Computed values

Crystal; Space group; Case; measured; Method; Result
Y4GeSb2As; P2/m, no. 10; -; -; r2SCAN+rVV10; "states at the Fermi level per eV per atom of its element (Y 4d) 0.24; states at the Fermi level per eV per atom of its element (Ge 4s) 0.004; states at the Fermi level per eV per atom of its element (Ge 4p) 0.77; states at the Fermi level per eV per atom of its element (Sb 5s) 0.003; states at the Fermi level per eV per atom of its element (Sb 5p) 0.36; states at the Fermi level per eV per atom of its element (As 4s) 0.002"
titanium vanadium carbide Ti2V2C3; C2/m, no. 12; -; -; r²SCAN; density of states within about 0.4 eV of the Fermi level 0.410 states/eV per atom
Ta-Mo-Co compound Ta2MoCo9; R3m, no. 160; -; -; PBEsol; density of states within about 0.4 eV of the Fermi level 0.983 states/eV per atom
La-Ni-Sn compound LaNiSn2; Cmcm, no. 63; (001) surface, LaNiSn2 termination above LaNiSn2; -; r²SCAN; work function 4.0 eV
lead(II) oxide (PbO); P212121, no. 19; -; -; r2SCAN shifted to the HSE06 gap; "onset of direct absorption at 1 per μm 2.96 eV; calculated onset above band gap 0.18 eV; onset of direct absorption at 10 per μm 3.15 eV; direct absorption at 589 nm 0.00 per μm; efficiency of an ideal solar cell 0.5 μm thick by direct absorption 4.7 %"
HgZnSSe; R3m, no. 160; -1.5% isotropic strain within the (0001) plane; -; PBEsol; strain normal to the (0001) plane 1.168 %
CuFeSeS; Pmm2; -; -; HSE06; calculated least direct gap 1.36 eV
strontium calcium silver telluride SrCaAgTe3; Cmcm, no. 63; -; -; r2SCAN+rVV10; states at the Fermi level 0.53 per eV per atom
3C-SiC; F-43m; -; shear modulus = 192 GPa (zinc blende (3C, beta), quoted earlier experiment), Young's modulus = 420 GPa (β), Poisson's ratio = 0.14 (3C (β)), C11 = 390 GPa (cubic), C12 = 142 GPa (cubic); HSE06; "isotropic shear modulus 202 GPa; isotropic Young's modulus 470 GPa; isotropic Poisson's ratio 0.163; elastic constant C11 416 GPa; elastic constant C12 141 GPa; elastic constant C13 141 GPa"
yttrium zirconium nitride YZr2N3; P-3m1, no. 164; -; -; r²SCAN; formation energy -2.0 eV per atom
V-Co-Ni compound V6CoNi; Pm-3, no. 200; -; -; r²SCAN; bulk modulus 222 GPa
Cd0.05Ge0.95Se; Pnma, no. 62; statistically disordered mixed crystal; -; HSE06; calculated band gap 1.4 eV